Simulation summary

GaLi₂Zn (F4̄3m) by r2SCAN+rVV10 → cell volume per atom 14.1 Å³/atom
AsTl (R3̄m) by GGA-PBE → cell volume per atom 27.5 Å³/atom
AsMgNa (P4/nmm), 0.5 GPa by GGA-PBE → cell volume per atom 23.4 Å³/atom; vs lab value: AsMgNa (P4/nmm) at ambient pressure: volume = 23.26 Å³/atom (diffraction)
rocksalt barium sulfide, 6 GPa by GGA-PBE → cell volume per atom 29.7 Å³/atom; vs lab value: BaS (Fm-3m) at ambient pressure: volume = 32.58 Å³/atom (diffraction)
CuP₃SU₂ (P4/nmm) by r²SCAN → cell volume per atom 18.4 Å³/atom
K₃S₃SbSe (R3c) by r2SCAN+rVV10 → cell volume per atom 29.2 Å³/atom
Fr2Ba2AsP (P4mm) by r2SCAN+rVV10 → cell volume per atom 43.7 Å³/atom
Rb3TaO8 (I-42m) by PBEsol+U → cell volume per atom 16.4 Å³/atom; vs lab value: volume = 16.76 Å³/atom (diffraction)
CsK₄P₂Rb (R3̄m) by r2SCAN+rVV10 → cell volume per atom 31.8 Å³/atom
lithium hexafluoroantimonate (LiSbF₆) (R3̄) by r²SCAN → cell volume per atom 12.7 Å³/atom
CsI₅Pb₂ (I4/mcm) by r2SCAN+rVV10 → cell volume per atom 40.3 Å³/atom
potassium tetrachlorochromate(II) (K₂CrCl₄) (P4/mmm) by r2SCAN+U → cell volume per atom 30.0 Å³/atom
LiYSe2 (R-3m) by r²SCAN → cell volume per atom 23.2 Å³/atom
Hf₅Pd₃ (P6₃/mcm) by r²SCAN → cell volume per atom 19.3 Å³/atom
NaCl-type strontium telluride by LDA → cell volume per atom 34.7 Å³/atom
WC-type tantalum carbide by GGA-PBEsol → cell volume per atom 11.3 Å³/atom; vs lab value: TaC (Fm-3m): volume = 11.04 Å³/atom (diffraction)
cubic cadmium fluoride, +1.6% equibiaxial strain in (001) by PET-OMAD-S (machine-learned potential) → cell volume per atom 13.3 Å³/atom; vs lab value: unstrained CdF2 (Fm-3m): volume = 13.03 Å³/atom (diffraction)
LiMoNaO₄ (I2₁2₁2₁), spin-paired calculation by r²SCAN → cell volume per atom 13.0 Å³/atom
anti-CdCl2-type Cs2O (R-3m), at 1.5 GPa by LDA → cell volume per atom 27.6 Å³/atom; vs lab value: Cs2O (R-3m) at ambient pressure: volume = 33.10 Å³/atom (diffraction)
FeB-type NiY (Pnma) by r²SCAN → cell volume per atom 20.1 Å³/atom; vs lab value: volume = 20.34 Å³/atom (diffraction)
BaCd (Pm3̄m) by rSCAN → cell volume per atom 38.3 Å³/atom
Cu₂LaSi₂ (I4/mmm) by r²SCAN → cell volume per atom 17.0 Å³/atom
TlBa4Cu3O8 (I4/mmm) by r2SCANh → cell volume per atom 16.6 Å³/atom
MgZr (P4/nmm) by r²SCAN → cell volume per atom 23.0 Å³/atom
cesium nitrate (CsNO₃) (P6₃/mmc) by r²SCAN → cell volume per atom 19.1 Å³/atom; vs lab value: CsNO3 (P31): volume = 18.00 Å³/atom (diffraction)
Be7BP3 (R3m) by r²SCAN → cell volume per atom 11.2 Å³/atom
AgCs₂NbTe₄ (Fddd) by r2SCAN+rVV10 → cell volume per atom 40.1 Å³/atom
CdZn4 (P-3m1) by r²SCAN → cell volume per atom 16.4 Å³/atom
B₃NiV₃ (Cmcm) by r²SCAN → cell volume per atom 9.2 Å³/atom
fluorite-type PtSn₂ (Fm3̄m) by GGA-PBEsol → cell volume per atom 22.4 Å³/atom; vs lab value: volume = 22.25 Å³/atom (diffraction)
Al₂La₂O₇Sr (I4mm) by r²SCAN → cell volume per atom 11.9 Å³/atom
Pt₂S₃Tl (R3̄m) by r2SCAN+rVV10 → cell volume per atom 21.8 Å³/atom